DFT results

Within r²SCAN, LaAu3Al2 (P6/mmm) is found to have a magnetic moment per atom of 0.00 μB per atom.

Within MEAM (force field), wurtzite AlN (P63mc) is found to have an atomic volume of 10.4 A^3/atom. Experimentally, it has a volume of 10.43 Å³/atom (diffraction).

FePS (P2₁/c) was studied in HSE, where its calculated Eg equals 1.67 eV. When it is measured, the band gap is 0.25 eV (arsenopyrite type, ceramic, thermal gap, from data above 500 K, resistivity versus temperature).

Na₄SiSe₄ (P4̄2₁c) was studied in GGA-PBE, where its bulk modulus B equals 16 GPa.

Within r²SCAN+U, Ba₃Ni₂Tc₂O₁₂ (R3m) is found to have a crystallographic density Dx of 6.07 g/cm³.

ordered K₀.₂₅Na₀.₇₅UO₃ (Im3̄) was studied in r²SCAN+U, where its modulus of rigidity equals 62.6 GPa and its E equals 157 GPa.

ordered Ta₀.₅Nb₀.₅ZrN₂ (P6̄m2) was studied in r²SCAN, where its frequency of the lowest Γ-point optical mode (negative values denote imaginary frequencies) equals 94.77 1/cm.

Within r²SCAN with independent particles and HSE06's gap, columbite-type ZrTi₂O₆ is found to have an independent-particle electronic dielectric constant of 5.25, a reciprocal dispersive power of 26.0, a spread of the absorption onset energy E_onset between polarisations of 0.07 eV and a linear absorption coefficient at a wavelength of 589 nm of 0.00 per μm.